Computed values

Calculations on Y₂SrO₄ [Cmcm, No. 63] (T = 600 K) with r²SCAN yield a lattice thermal conductivity κ_L of 4.0 W/m·K, a κ_L (isotopically pure) of 4.0 W/m·K, a phonon thermal conductivity for a grain size of 100 nm of 3.3 W/m·K, a thermal diffusivity of the lattice of 1.5 mm²/s, a heat capacity at constant volume (C_v) of 2.66 MJ/(m³ K) and a heat-capacity-weighted relative anharmonic linewidth (% of phonon frequency) of 4.2.

With r²SCAN, we obtain for NbCa₃N₃ [Cmcm, No. 63] a N a-axis RMS displacement at 298 K of 0.083 angstrom, an RMS atomic displacement (N, b axis, 298 K) of 0.092 angstrom and a root mean square atomic displacement (N, ∥ c, 298 K) of 0.099 angstrom.

With r2SCAN+rVV10, we obtain for C₁₆H₁₄O₆ [Pba2, No. 32] a 2p orbital population per C atom (occupied states) of 2.6, a mean energy of the filled carbon 2p states measured from the valence band edge of -5.44 eV, a 1s orbital population per H atom (occupied states) of 0.6, a mean energy of the filled hydrogen 1s states measured from the valence band edge of -6.10 eV, a 2p orbital population per O atom (occupied states) of 4.5 and a mean energy of the filled oxygen 2p states measured from the valence band edge of -4.62 eV.

With r²SCAN, we obtain for Tb₄Si₃S₁₂ [P2₁/c, No. 14] a cell volume per atom of 23.1 Å³ per atom. As measured, Tb4Si3S12 (P21/c) has a volume of 22.68 Å³/atom (diffraction).

Calculations on La3Se4 [I-43d] with r2SCAN+rVV10 yield a dω_max/dP of 3.5 cm-1/GPa, a −d ln ω_max/d ln V of 1.50, a minimum of −∂ln ω_i/∂ln V over modes with ω_i ≥ 50 cm-1 of 0.5 and an elastic bulk modulus of 71 GPa.

With r²SCAN, we obtain for B7P2As3Sb2 [R3m] (+2.4% biaxial strain in the (11-20) plane) a softest optical mode frequency at q = 0 (negative if unstable) of 65.06 1/cm.

Calculations on Ac₂NdNa₃Te₆ [C2/m, No. 12] with HSE06 (remark: 4f levels left out) yield a calculated minimum direct band gap of 2.20 eV, a calculated fundamental gap including spin–orbit effects of 1.83 eV and a calculated lowest direct bandgap including spin-orbit interaction of 1.99 eV.

With r2SCAN+rVV10, we obtain for 84HfO₂–10.5La₂O₃–5.5SiO₂ glass (mol%) (remark: a learned potential made the glass; this method failed its lab check; its conductivities tend to be low) a κ_AF at 600 K of 0.935 W/m·K.

Calculations on a neutral Mg vacancy (site 1 of 2) in Mg2Zn4SSe5 [P3m1] (48-atom cell, from the pure elements) with LDA (remark: doubtful: it includes the strain energy of another functional's geometry) yield a defect formation energy of 4.67 eV.

With r2SCAN+rVV10, we obtain for Fm-3m Au(111) on F-43m GaP(111)A, fit 2 a minimum atom–atom distance between film and substrate of 2.35 angstrom and a dipole potential step across the interface of -0.0871 eV.

Calculations on a rhenium-for-aluminum substitution (4-fold site) in theta-Al₂O₃ (12.5% Re doping) with LDA (remark: doubtful) yield a calculated maximum gap around the Fermi energy of 2.528 eV. When undoped Al2O3 (θ, C2/m) is measured, the band gap is 7.4 eV.

With r2SCAN with HSE06 band edges, we obtain for Hf on Ca's site in Ca2Al2Hf2O9 [Pbcn] (in the growth that favours it most) an E_f(q = +2, E_F = E_VBM) of -7.76 eV, an E_f(q = +1, E_F = E_VBM) of -2.42 eV, an E_f(q = 0, E_F = E_VBM) of 3.20 eV, an E_f(q = -1, E_F = E_VBM) of 8.93 eV and an E_f(q = -2, E_F = E_VBM) of 15.51 eV.

Calculations on BiZn₂SbO₆ [R3̄, No. 148] with PBEsol yield a formation energy of -1.44 eV atom⁻¹.

With Boltzmann equation in r2SCAN, with La's mass set to 40, we obtain for La2MgTiO6 [P21/c] (temperature: 300, grain: 20, mass of: La, mass: 40.0) a share of κ_lat due to interband phonon tunnelling at 300 K (r2SCAN, Boltzmann equation, mass substitution on one element) of 14.00 %, a four-phonon contribution to the total scattering rate of heat-carrying phonons at 300 K with one element's mass modified (BTE, r2SCAN) of 7.0 %, a phonon mean free path at 50% cumulative lattice thermal conductivity at 300 K (BTE, r2SCAN, one element's mass changed) of 29.4 nm, a BTE-calculated LTC along the a axis at 300 K using r2SCAN with one element assigned a different mass of 6.30 W/m·K, a b-direction κ_ph at 300 K from the Peierls–Boltzmann equation at the r²SCAN level, with one element assigned a different atomic mass of 5.27 W/m·K and a κ_ph ∥ c (300 K, phonon BTE, DFT-r2SCAN, modified mass for one element) of 6.04 W/m·K.

With r2SCAN+rVV10, we obtain for Cs2Li4BiAs [Pmm2] a formation energy of -0.66 eV atom⁻¹.

Calculations on Pd₄Pt₂ZrHf [P4/mmm, No. 123] with MACE-MPA-0 (machine-learned potential) yield a formation energy of -0.92 eV atom⁻¹.